Calculated properties

Within optB88-vdW, ZrMoC (space group I41md) is found to have a mean atomic volume of 14.8 Å³/atom.

As measured, MgS (Fm-3m) at ambient pressure has a volume of 17.61 Å³/atom (diffraction). Within DFT (PBEsol), B1 MgS (at 15 GPa) is found to have a mean atomic volume of 15.1 Å³/atom.

Within r2SCAN meta-GGA, NpSi2 (space group No. 141) (no spin) is found to have a mean atomic volume of 17.3 Å³/atom.

Within r2SCAN meta-GGA, Cr3NiH4 (space group No. 123) (no spin) is found to have a mean atomic volume of 6.9 Å³/atom.

Measurements on BAs (F-43m) find a volume of 13.63 Å³/atom (diffraction). cubic BAs (space group No. 216) was studied in DFT (PBEsol), where its mean atomic volume equals 13.6 Å³/atom.

full-Heusler LuPd2Pb was studied in LAK, where its mean atomic volume equals 20.8 Å³/atom.

TaMoCN (space group No. 156) was studied in BLYP, where its mean atomic volume equals 11.3 Å³/atom.

Heusler LiPd2Ge (-1% uniaxial strain along [001]) was studied in DFT (PBEsol), where its mean atomic volume equals 13.4 Å³/atom.

ordered AlP0.5As0.5 (space group No. 156) (+2.4% biaxial strain in the (11-20) plane) was studied in DFT (PBE), where its mean atomic volume equals 23.0 Å³/atom.

Measurements on Li3Hg (Fm-3m) find a volume of 17.65 Å³/atom (diffraction). Within r2SCAN meta-GGA, Li3Hg (space group No. 221) is found to have a mean atomic volume of 17.6 Å³/atom.

NbMoSe4 (space group No. 6) was studied in rev-vdW-DF2, where its mean atomic volume equals 20.9 Å³/atom.

Measurements on unstrained Cu (Fm-3m) find a volume of 11.49 Å³/atom (180 K, diffraction). Cu (space group Fm-3m) (+2.25% biaxial strain in the (001) plane) was studied in r2SCAN meta-GGA, where its mean atomic volume equals 11.5 Å³/atom.

Li2MgBr4 (space group I-42m) was studied in r2SCAN+rVV10, where its mean atomic volume equals 27.5 Å³/atom.

Within r2SCAN meta-GGA, Ni3Fe2TiO8 (space group No. 166) is found to have a mean atomic volume of 10.2 Å³/atom.

In the lab, K2NaCrF6 (Fm-3m) shows a volume of 14.17 Å³/atom (293 K, diffraction). Within r2SCAN+U, K2NaCrF6 (space group P4/mmm) is found to have a mean atomic volume of 14.1 Å³/atom.

Within MACE-MPA-0 (machine-learned potential), Pt2Al3 (space group P-3m1) (+1% uniaxial strain along [0001]) is found to have a mean atomic volume of 16.2 Å³/atom.